Calculated properties

Task: estimate the the free ion's multiplets result for EuZnGaO4 (space group R3m).
Answer: effective magnetic moment of the free f ion at 300 K 3.1 μB

Task: estimate the r²SCAN+rVV10 result for Cs2SnGe3O9 (space group P63/m).
Answer: volume per atom 16.0 Å³/atom
Experimentally, Cs2SnGe3O9 (P63/m) has a volume of 16.06 Å³/atom (diffraction).

Q: What does r2SCAN meta-GGA give for NiFeO3 (space group R3)?
A: The volume per atom is 9.4 Å³/atom.

Q: What does r²SCAN+rVV10 give for RbBaAs (space group P-62m)?
A: The magnetization M is 0.00 μB/atom.

Task: estimate the PET-OMat-S (machine-learned potential) result for rock-salt ZrN (space group Fm-3m).
Answer: volume per atom 12.1 Å³/atom
Measurements on it find a volume of 11.99 Å³/atom (diffraction).

Q: What does r2SCAN meta-GGA give for Li2BiInS4 (space group Imma) (remark: without LO-TO splitting)?
A: The highest Γ-point phonon frequency is 285 cm^-1.

Task: estimate the r2SCAN meta-GGA result for KSi2BS6 (space group P1).
Answer: magnetization M 0.00 μB/atom

Task: estimate the r2SCAN meta-GGA result for Y3Cu4Si4 (space group Immm).
Answer: volume per atom 16.7 Å³/atom

Task: estimate the r²SCAN+rVV10 result for Lu2NCl2 (space group P-3m1).
Answer: volume per atom 18.8 Å³/atom

Task: estimate the r²SCAN+U result for BaNi3O6 (space group P-31m).
Answer: calculated density 5.30 g/cc and energy above the convex hull of competing phases 40 meV/atom

Q: What does DFT (PBE) give for HfSnO4 (space group Cmmm) (strained +4.5% in shear between [010] and [001])?
A: The wavenumber of the lowest-lying optical phonon at the Brillouin zone centre (negative if imaginary) is 114.5 cm^-1.

Task: estimate the r²SCAN+rVV10 result for PbV2O6 (lead(II) metavanadate) (space group C2/m).
Answer: calculated density 6.13 g/cc, energy above the convex hull of competing phases 65 meV/atom and cohesive energy 5.62 eV/atom
As measured, PbV2O6 (Pnma) has a density of 5.88 g/cm³.

Task: estimate the r2SCAN meta-GGA result for BaCdOS (space group Cmcm).
Answer: calculated density 5.68 g/cc and cohesive energy 4.06 eV/atom

Q: What does r2SCAN meta-GGA give for RbFeBrCl2 (space group Ibam)?
A: The energy above the convex hull of competing phases is 18 meV/atom.

Q: What does r²SCAN+rVV10 give for CsTaN2 (space group I-42d)?
A: The volume per atom is 20.9 Å³/atom.

Q: What does a learned potential, quasi-harmonic to first order, on a structure that the potential relaxed and DFT didn't give for Zr5Ir3S (space group P63/mcm)?
A: The average linear thermal expansion coefficient at 300 K (machine-learning potential) is 9.1 ppm/°C, the average Grüneisen parameter at 300 K from a machine-learning potential is 2.17, the thermal pressure coefficient at 300 K from a machine-learning potential is 4.67 MPa/K, the MLIP-predicted coefficient of thermal expansion αa at 300 K is 4.1 ppm/°C, the linear thermal expansion coefficient along the b axis at 300 K from a machine-learned potential is 4.1 ppm/°C and the thermal expansion coefficient along the c axis at 300 K from a machine-learned potential is 19.0 ppm/°C.

Task: estimate the PET-MAD-S 1.6 (machine-learned potential) result for NaTlO2 (space group R-3m) (-2% (0001) biaxial strain).
Answer: strain energy 7.680 meV/atom and direction-averaged in-plane stress σip (positive for tension) -4.702 GPa

Task: estimate the DFT (PBE) result for hcp hafnium metal.
Answer: average DOS within approximately ±0.2 eV of the Fermi level 0.794 states/eV per atom and mean carrier speed at the Fermi energy 3.989 10⁵ m/s

Q: What does PBEsol+DMFT at 600 K with a fixed double counting, paramagnetic give for KCo2Se2 (space group I4/mmm) (double counting: fixed, kelvin: 600)?
A: The DMFT spectral gap in the paramagnetic state is 0.0 eV, the DMFT mass enhancement is 4.5, the DMFT Sommerfeld coefficient Cel/T per formula unit is 97.5 mJ/(mol K²), the maximum persistent local magnetic moment along one axis in the paramagnetic state (DMFT) is 1.6 μB and the max. local √⟨m_z²⟩ (DMFT) is 1.92 μB.

Q: What does HSE06 hybrid DFT give for KAuSe2 (space group P4/mbm)?
A: The calculated bandgap is 1.75 eV.

Q: What does r²SCAN+rVV10 give for SeO2 (selenious anhydride) (space group P41212)?
A: The calculated density is 4.41 g/cc, the energy above the convex hull of competing phases is 54 meV/atom and the cohesive energy is 3.50 eV/atom.
When SeO2 (selenolite, P42/mbc) is measured, the density is 4.162 g/cm³.

Task: estimate the r2SCAN meta-GGA result for Ta3W5Ni4 (space group P4/mmm).
Answer: magnetization M 0.00 μB/atom

Task: estimate the DD-RSH-CAM with spin-orbit coupling result for PbI2 (lead diiodide) (space group Pmmn).
Answer: calculated bandgap 2.57 eV
Measurements on PbI2 (P-3m1) find a band gap of 2.52 eV (bulk crystal).

Task: estimate the optB88-vdW result for In4AlAs5 (space group I-4m2) (uniaxially strained by -2.4% along [100]).
Answer: strain energy 3.812 meV/atom and applied uniaxial stress (σ > 0 for tension) -1.807 GPa

Q: What does r2SCAN meta-GGA give for NaBiTi2O6 (space group P4mm) (remark: doubtful: it relaxed to a cell whose proportions differ from the given one's by over 8%)?
A: The volume per atom is 12.4 Å³/atom.

Task: estimate the r2SCAN meta-GGA result for RaPtF6 (space group R-3).
Answer: calculated density 7.39 g/cc, energy above the convex hull of competing phases -229 meV/atom and cohesive energy 4.21 eV/atom

Q: What does r2SCAN meta-GGA give for Cs2NaSbF6 (space group Fm-3m)?
A: The calculated density is 4.66 g/cc and the cohesive energy is 3.82 eV/atom.

Q: What does r²SCAN+U give for Fe7O9 (space group C2/m)?
A: The heat of formation is -1.55 eV/atom.

Q: What does r²SCAN+D4 give for ZnZrN2 (space group P3m1)?
A: The heat of formation is -1.04 eV/atom.

Task: estimate the r2SCAN meta-GGA result for Mo2ReO6 (space group P42/mnm).
Answer: calculated density 8.09 g/cc, cohesive energy 5.86 eV/atom and density of states at the Fermi energy 0.259 per eV per atom

Task: estimate the r²SCAN+rVV10 result for YNi5 (space group P6/mmm).
Answer: calculated density 8.08 g/cc, energy above the convex hull of competing phases -33 meV/atom, cohesive energy 5.10 eV/atom and density of states at the Fermi energy 0.71 per eV per atom
In the lab, it shows a density of 7.76 g/cm³ (CaCu5 type, X-ray density from lattice constants).

Task: estimate the r2SCAN meta-GGA result for Ca2TiSi3O10 (space group P-1).
Answer: magnetization M 0.00 μB/atom